Q: What does PBEsol give for rhombohedral In3GaS3Se3 [R3, rhombohedral] (-3% biaxial strain in the (0001) plane)?
A: The lowest optical phonon at the zone centre (negative if imaginary) is 44.32 cm⁻¹.

Task: estimate the r²SCAN result for cubic Laves phase YbFe2 [Fd-3m, cubic].
Answer: interband ε2 (3 eV) 12 and interband ε2 (5 eV) 5.5

Task: estimate the r²SCAN result for tetragonal ScHfRuGa [P4mm, tetragonal].
Answer: states at the Fermi level 0.29 per eV per atom

Q: What does r²SCAN give for InGaRhS4 [Imma]?
A: The energy of formation is -0.66 eV/atom.

Task: estimate the r²SCAN result for trigonal Zr6O [P-31m, trigonal].
Answer: net moment 0.00 μB/atom

Task: estimate the r²SCAN+rVV10 and r²SCAN result for BaTe2 [I4/mcm].
Answer: electron Frohlich coupling 1.02, electron polaron binding 16 meV, electron polaron mass 0.57 m_e, hole Frohlich coupling 0.941, hole polaron binding 15 meV and hole polaron mass 0.48 m_e

Task: estimate the PBEsol result for Ca2ZnSb2 [C2/m] (-1% biaxial strain in the (010) plane).
Answer: density of states within about 0.2 eV of the Fermi level 0.185 states/eV per atom, energy relative to the unstrained cell 1.432 meV/atom and mean in-plane stress, positive in tension -0.859 GPa

Task: estimate the r²SCAN with HSE06 band edges result for the point defect Si_V in brannerite-type ZnV2O6.
Answer: zero phonon line (electron capture at charge 0) 2.54 eV, relaxation energy (electron capture at charge 0) 0.96 eV, mean phonon energy (electron capture at charge 0) 64 meV, lower bound on the Huang Rhys factor (electron capture at charge 0) 15.1 and emission peak if radiative (electron capture at charge 0) 1.57 eV

Task: estimate the AMSET without the carriers' screening of phonons (r²SCAN's bands fitted to HSE06's, with spin-orbit coupling) result for Ba3GaN3 [P63/m] (temperature: 900, bands: hse06, carriers: electrons, doping: 19).
Answer: Seebeck coefficient with 10¹⁹ electrons per cm³ at 900 K by AMSET -287 μV/K, peak power factor with electrons at 900 K by AMSET 3.0 μW/(cm K²), peak power factor with electrons at 900 K by AMSET along the best axis 3.7 μW/(cm K²), ratio of the best axis's peak power factor with electrons at 900 K by AMSET to the worst axis's at that doping 2.0 and peak figure of merit with electrons at 900 K for an assumed lattice 0.23

Q: What does r²SCAN give for tetragonal Zr2VNi9 [P4/mmm, tetragonal]?
A: The states at the Fermi level per eV per atom of its element (Zr 4d) is 0.092, the states at the Fermi level per eV per atom of its element (V 3d) is 1.77 and the states at the Fermi level per eV per atom of its element (Ni 3d) is 0.19.

Task: estimate the r²SCAN+U result for monoclinic VO2 [C2/c, monoclinic].
Answer: mean Bader charge (V) 2.21 e and mean Bader charge (O) -1.11 e

Task: estimate the HSE06 with spin–orbit coupling result for electrons as charge carriers in monoclinic BaAsS2 [P21/c, monoclinic].
Answer: Seebeck coefficient at 900 K (doping 1e+18 per cm³) -661 μV/K, Seebeck coefficient at 900 K (doping 1e+19 per cm³) -462 μV/K, Seebeck coefficient at 900 K (doping 1e+20 per cm³) -267 μV/K and Seebeck coefficient at 900 K (doping 1e+21 per cm³) -95 μV/K

Q: What does r²SCAN give for CrNi9Si2 [P4/mmm]?
A: The net moment is 0.16 μB/atom.

Q: What does r²SCAN+rVV10 give for InTe [Fm-3m]?
A: The vibrational free energy (50 K) is 13 meV/atom, the vibrational free energy (100 K) is 4 meV/atom, the vibrational free energy (200 K) is -30 meV/atom, the vibrational free energy (298 K) is -76 meV/atom, the vibrational free energy (600 K) is -262 meV/atom and the vibrational free energy (1000 K) is -568 meV/atom.

Q: What does PBEsol give for tetragonal Zr2Ta2Rh [I4/mmm, tetragonal]?
A: The density of states within about 0.2 eV of the Fermi level is 0.971 states/eV per atom, the shear modulus (Hill average) is 56.19 GPa, the Young's modulus (Hill average) is 151.6 GPa, the elastic constant C11 is 229.5 GPa, the elastic constant C12 is 134.8 GPa and the elastic constant C13 is 134.2 GPa.

Task: estimate the r²SCAN result for tetragonal Ba2AgZn3Ga4 [P-4m2, tetragonal].
Answer: plasma frequency 4.69 eV, rms Fermi velocity 6.14 ×10⁵ m/s, resistivity times mean free path 14.7 ×10⁻¹⁶ Ω m², lowest plasma frequency 3.91 eV, highest plasma frequency 5.03 eV and resistivity times mean free path along best axis 12.4 ×10⁻¹⁶ Ω m²

Q: What does r²SCAN and PBEsol+U give for tetragonal BaCe2MnS5 [I4/mcm, tetragonal]?
A: The strongest infrared line is 128 cm-1, the strongest infrared line's intensity is 1601 km/mol, the total infrared intensity is 4576 km/mol and the highest polar longitudinal frequency is 400 cm-1.

Q: What does HSE06 give for tetragonal Ti2SnO6 [P42/mnm, tetragonal]?
A: The volume is 10.9 Å³/atom.

Q: What does r²SCAN give for trigonal BaSrAl2Si2 [P-3m1, trigonal]?
A: The quadrupole coupling size (Sr) is 4.12 MHz, the highest NQR line (Sr) is 0.686 MHz, the field gradient Vzz (Al) is 0.61 ×10²¹ V/m², the field gradient's asymmetry (Al) is 0.00, the quadrupole coupling size (Al) is 2.16 MHz and the highest NQR line (Al) is 0.648 MHz.

Q: What does r²SCAN+rVV10 give for monolayer Ca(OH)2 stacked on monolayer HfS2?
A: The binding energy is 12.3 meV/Å², the spacing is 2.28 Å and the interface dipole is -0.215 eV.

Task: estimate the r²SCAN+rVV10 result for Na2TlGaSe4 [I-42m].
Answer: electrons per atom (filled shells, Tl 6s) 1.2, band centre from the valence band top (filled shells, Tl 6s) -6.10 eV, electrons per atom (filled shells, Tl 6p) 1.5, electrons per atom (filled shells, Ga 4s) 1.0, band centre from the valence band top (filled shells, Ga 4s) -6.64 eV and electrons per atom (filled shells, Ga 4p) 1.7

Task: estimate the r²SCAN+rVV10 result for triclinic TeO2 [P-1, triclinic].
Answer: energy above hull 31 meV/atom, cohesive energy 3.82 eV/atom, density 5.87 g/cm³ and formation energy with spin-orbit coupling -1.071 eV/atom
Measurements on TeO2 (P41212) find a cohesive energy of 241.8 kcal/mol and a formation enthalpy of -322.7 kJ/mol. Measurements on TeO2 (paratellurite, P41212) find a density of 6 g/cm³ (293 K).

Q: What does r²SCAN+rVV10 give for monoclinic AgS2Cl [C2/m, monoclinic]?
A: The hole mass (at 19° from [101]) is 0.20 m_e, the hole mass (along b) is 0.46 m_e and the hole mass (at 15° from [10−1]) is 2.9 m_e.

Q: What does r²SCAN with HSE06 band edges give for N on O's site in Li4UO5 [I4/m] (site 2b at 0 0 0.5)?
A: The transition level above valence band (+1/0) is 1.05 eV, the transition level below conduction band (+1/0) is 2.98 eV, the transition level above valence band (0/-1) is 1.66 eV and the transition level below conduction band (0/-1) is 2.37 eV.

Q: What does r²SCAN give for cubic RbTaF6 [Fm-3m, cubic]?
A: The lattice constant a is 9.438 Å, the density is 3.005 g/cm³, the mean distance to the nearest neighbour is 2.020 Å, the shortest distance from F to its first shell of neighbours is 1.907 Å and the longest distance from F to its first shell of neighbours is 1.907 Å.

Q: What does r²SCAN give for cubic Ba2GaNbO6 [Fm-3m, cubic]?
A: The highest polar longitudinal frequency is 678 cm-1.

Q: What does HSE06 give for holes in SmMgIn [P-62m]?
A: The Seebeck coefficient at 900 K (doping 1e+18 per cm³) is -21 μV/K, the Seebeck coefficient at 900 K (doping 1e+19 per cm³) is -20 μV/K, the Seebeck coefficient at 900 K (doping 1e+20 per cm³) is -17 μV/K and the Seebeck coefficient at 900 K (doping 1e+21 per cm³) is 40 μV/K.

Task: estimate the r²SCAN+rVV10 result for the (101) surface of Cu2BeSiTe4 [I-42m] (ending in half a plane of Be over Te, from the bulk band edges).
Answer: surface ionization energy 4.79 eV

Q: What does r²SCAN give for monoclinic YOs3O9 [P21/m, monoclinic]?
A: The electron mass (normal to the bc plane) is 0.60 m_e, the electron mass (along c) is 2.0 m_e and the electron mass (along b) is 3.5 m_e.

Task: estimate the r²SCAN+rVV10 result for monoclinic CaLa2ZrSe6 [C2/c, monoclinic].
Answer: density 5.26 g/cm³, energy above competing phases 56 meV/atom and cohesive energy 5.38 eV/atom

Task: estimate the r²SCAN result for tetragonal Sc2IrPd [P4/mmm, tetragonal].
Answer: unscreened plasma energy of free electrons 5.86 eV, least unscreened plasma energy over polarisations 4.90 eV, lowest plasmon 11.42 eV, plasmonic quality −ε1/ε2 at 633 nm 0.33, sunlight absorbed by an opaque piece 40 % and daylight through a 10 nm film 42 %

Task: estimate the r²SCAN result for tetragonal BaSr2Ga [P4/mmm, tetragonal].
Answer: field gradient Vzz (Ba) -7.47 ×10²¹ V/m², field gradient's asymmetry (Ba) 0.00, quadrupole coupling size (Ba) 42.6 MHz and highest NQR line (Ba) 21.3 MHz